DFT results

At the r2SCAN with HSE06 band edges level, an O-site vacancy in β-K2CO3 (Wyckoff position 8f (0.17, 0.4, 0.69), at the chemical potential limit most favorable to the defect) (remark: further charges may be stable) shows a defect formation energy E^f for a mid-gap Fermi level of 1.06 eV.
According to r2SCAN+rVV10 and r2SCAN, SrGaAlTe4 (space group P4/nbm) has an electron–LO-phonon coupling constant αe of 0.619, an electron polaron binding energy of 14 meV, an electron-polaron mass m_pol of 0.29 m_0 and a mean LO phonon frequency ωLO of 22 meV.
According to r2SCAN, monoclinic ZnVO3F (space group P21/m, #11) (temp. 300 K) has a lattice thermal conductivity along the a axis of 2.0 W/mK, a LTC along the b-axis of 2.8 W/mK and a lattice thermal conductivity along [001] of 2.5 W/mK.
According to r2SCAN with HSE06 band edges, Ti on Al's site in Ba2Al2O5 (space group Imma) (site 4a at 0 0 0) (remark: The perfect crystal gains by a distortion that a defect or a carrier set off in another calculation, so it is probably unstable at 0 K, and these numbers are for the undistorted form; Its formation energy is below zero at every Fermi level, so either the crystal takes up this defect in bulk, or a competing phase that would limit it isn't listed) has a ZPL for capture of a valence-band hole (initial charge state 0) of 3.30 eV, a structural relaxation energy after a defect of charge 0 captures a hole of 1.20 eV, an average vibrational quantum for hole capture by a center of charge 0 of 62 meV, a HR factor S, lower limit (h⁺ capture, charge state 0) of 19.4, a classical NMP hole-capture barrier (initial charge state 0) of 0.93 eV and an emission peak energy for radiative hole capture in charge state 0 of 2.11 eV.
According to r2SCAN+rVV10, a (001)-oriented monoclinic La6P2Te3S surface (space group C2/m, #12) (terminated by a half-occupied layer of S, with La beneath) has a γ_surf of 1.1 J/m2.
According to r2SCAN, Ti5BSb3 (space group P63/mcm) has an average volume per atom of 17 Å³ per atom.
At the r2SCAN level, rhombohedral Li5CuF8 (space group R-3m, #166) shows an E_above_hull of 9 meV/atom, an E_coh of 4.10 eV atom⁻¹ and a density ρ of 3.06 g/cm^3.
According to HISS, alpha-NiMoO4 has a harmonic average of the effective mass of holes over crystal directions of 1.569 m_0 and a maximum site-projected spin moment of 1.770 μ_B. In experiments on it, the ordered moment is 1.62 μB (for Ni, 1.5 K, neutron powder diffraction).
According to r2SCAN, an Al substitutional on Ga neighboring a N substitutional on O in monoclinic InGaZnO4 (space group P2/m, #10) (ordered alloy) (remark: Al_Ga–N_O(+4) has rearranged away from the named sites; Al_Ga–N_O(+4) may not be converged) has a (4+/2+) transition level above the valence band of 0.00 eV.
According to r2SCAN, tetragonal HfNb2Re3 (space group P4/mmm, #123) has an average volume per atom of 17 Å³ per atom.
According to r2SCAN+U, rhombohedral K6PuO6 (space group R-3, #148) has a formation energy per atom of -2.0 eV atom⁻¹.
At the r2SCAN level, monoclinic Fe2Pt5 (space group C2/c, #15) shows a total magnetic moment per atom of 1.2 μ_B/atom.
According to HSE06, a Cl substitutional on O in orthorhombic SrB2O4 (space group Pbcn, #60) (8d site (0.09, 0.24, 0.59)) has a (+/-) transition level above the valence band of 4.60 eV and a (+/-) transition level below the conduction band of 2.23 eV.
At the PBEsol level, Se substituting for Bi (4-fold site) in IrBi3O7 (space group Cmcm) (1 in 12) (remark: doubtful: the cell's symmetry or starting geometry may have kept it from a lower structure) shows a density of states N(E) averaged over approximately EF ± 0.4 eV of 0.352 states/eV per atom.
According to r2SCAN, Al2Ge2O7 (space group C2/c) has a Ge quadrupolar coupling constant CQ (absolute value) of 25.6 MHz and a highest zero-field quadrupole resonance frequency of the Ge nuclei of 4.26 MHz.
According to r2SCAN, monoclinic SrPdO(AsO4) (space group C2/c, #15) has a density ρ of 5.13 g/cm^3.
According to r2SCAN+D3(BJ), a (010)-oriented orthorhombic Cu2GeS2Se surface (space group Imm2, #44) (22.4 Å thick) (remark: doubtful: it includes the strain energy of another functional's geometry) has a γ_surf of 0.6 J/m2.
According to r2SCAN, orthorhombic Au2Ga (space group Cmc21, #36) has an Au–Ga nearest-neighbor distance of 2.61 angstrom.
According to r2SCAN, rhombohedral BiMg2ZrO6 (space group R3, #146) (remark: without LO-TO splitting) has an ω_max(Γ) of 637 cm-1.
According to r2SCAN, rhombohedral Ba2O(OH)2 (space group R-3m, #166) has an average volume per atom of 17 Å³ per atom.
At the r2SCAN level, monoclinic MnAlSi2 (space group P21/m, #11) (remark: the magnetic order is undecided) shows a highest magnetic moment on any atom of 2.33 μ_B, a saturation magnetisation μ_0M_s of 0.00 T, a magnitude of the spin polarisation of the Fermi-level density of states of 0.00 % and an energetic preference for ferromagnetism over the lowest-lying alternative ordering of -3 meV per magnetic atom.
According to r2SCAN + spin-orbit coupling, cubic TiTa2Nb (space group F-43m, #216) has a m_orb(Ti) for M ∥ a of -0.065 μ_B and a m_orb(Nb) for M ∥ a of 0.009 μ_B.
According to r2SCAN with HSE06 band edges, the HfO2–crystalline Al3Re interface, interfacial oxygen 4.5 nm⁻² (remark: a learned potential made the glass; doubtful) has a hole injection barrier of 4.296 eV.
According to r2SCAN+rVV10, rhombohedral La2PtTe (space group R3m, #160) has an average Bader charge of La of 1.56 e, an average Bader charge of Pt of -1.85 e and an average Bader charge of Te of -1.27 e.